Calculated properties

Calculations on Pb3HgSe2Te2 (space group P3m1) with AM05 yield a calculated smallest direct gap of 0.584 eV.

With r²SCAN, we obtain for monoclinic V<sub>2</sub>MgO<sub>6</sub> (space group C2/c, no. 15) a mean Bader charge (Mg) of 1.78 e, a mean Bader charge (V) of 2.30 e and a mean Bader charge (O) of -1.06 e.

Calculations on Ba3Cu2Au4 (space group C2/m) with r²SCAN yield a permittivity at 633 nm (ε1) of -2.9 and a permittivity at 633 nm (ε2) of 13.

With PBE0, we obtain for interstitial copper neighboring boron replacing silicon in α-quartz SiO<sub>2</sub> (space group P3<sub>2</sub>21, no. 154) (remark: the host may rearrange around B_Si–Cu_i(-2)) a transition level above valence band (0/-2) of 7.01 eV.

With PET-OMAD-S (machine-learned potential), we obtain for tetragonal Ga<sub>3</sub>Nb<sub>4</sub>Ta (space group I4/mcm, no. 140) (remark: without LO-TO splitting) a highest zone-center phonon of 284 cm⁻¹.

With rev-vdW-DF2, we obtain for an atomically thin sheet of rhombohedral InSe (2-layer stack) a surface electron affinity of 4.93 eV. In the lab, InSe (layered, R3m) shows a surface electron affinity of 4.45 eV (few layers).

Calculations on monoclinic PdTe<sub>3</sub>Se<sub>2</sub> (space group P2/m, no. 10) with GGA-PBEsol yield a formation energy of -0.19 eV per atom.

Calculations on triclinic CuI<sub>3</sub> (space group P-1, no. 2) with r²SCAN+rVV10 yield a states at Fermi level with spin-orbit coupling of 0.23 per eV per atom.

Calculations on trigonal UCo<sub>2</sub>N<sub>2</sub> (space group P-3m1, no. 164) with r²SCAN yield a formation energy of -0.47 eV per atom.

Calculations on monoclinic Co<sub>2</sub>La<sub>10</sub>Cs<sub>2</sub>I<sub>17</sub> (space group C2/m, no. 12) with r²SCAN+rVV10 yield a field gradient Vzz (Cs) of -1.88 ×10²¹ V/m², a field gradient's asymmetry (Cs) of 0.11, a quadrupole coupling size (Cs) of 0.156 MHz, a highest NQR line (Cs) of 0.033 MHz, a field gradient Vzz (Co) of 19.4 ×10²¹ V/m² and a field gradient's asymmetry (Co) of 0.17.

Calculations on magnesium replacing lanthanum in tetragonal ZnLa<sub>2</sub>BaS<sub>5</sub> (space group I4/mcm, no. 140) (optimal growth conditions for forming the defect) with r²SCAN with HSE06 band edges yield a formation energy with Fermi level in mid gap of 0.86 eV.

With r²SCAN, we obtain for trigonal Ta<sub>2</sub>MgO<sub>6</sub> (space group P321, no. 150) (remark: signs depend on the cell's orientation) a piezoelectric stress coefficient (e11) of 0.01 C/m² and a piezoelectric stress coefficient (e14) of 0.71 C/m².

Calculations on L10 IrMn (space group P4/mmm) (+2.25% uniaxial strain along [001]) with GGA-PBEsol yield a density of states within about 0.4 eV of the Fermi level of 1.014 states/eV per atom, a highest zone-centre vibration of the computed cell of 279.6 cm⁻¹, a largest spin moment on one atom of 2.006 μB, an energy relative to the unstrained cell of 6.672 meV/atom and a uniaxial stress, positive in tension of 7.419 GPa.

Calculations on ScTi4N5 (space group I4/m) (spin-orbit: if heavy) with r²SCAN with the coupling to phonons yield a Sommerfeld coefficient γ in r2SCAN, with any correction for spin-orbit coupling of 16.50 mJ/(mol K²).

With r²SCAN with HSE06's shift, we obtain for amorphous Se<sub>0.35</sub>As<sub>0.33</sub>Ge<sub>0.32</sub> (remark: a learned potential made the glass; this method failed a lab check: Tauc gap, between like materials) a calculated Tauc gap of 0.935 eV.

With strained cells' levels (r²SCAN, without spin-orbit coupling), we obtain for orthorhombic SnCu<sub>2</sub>Tl<sub>2</sub>Te<sub>4</sub> (space group Fmm2, no. 42) an electrons' deformation potential of 1.3 eV.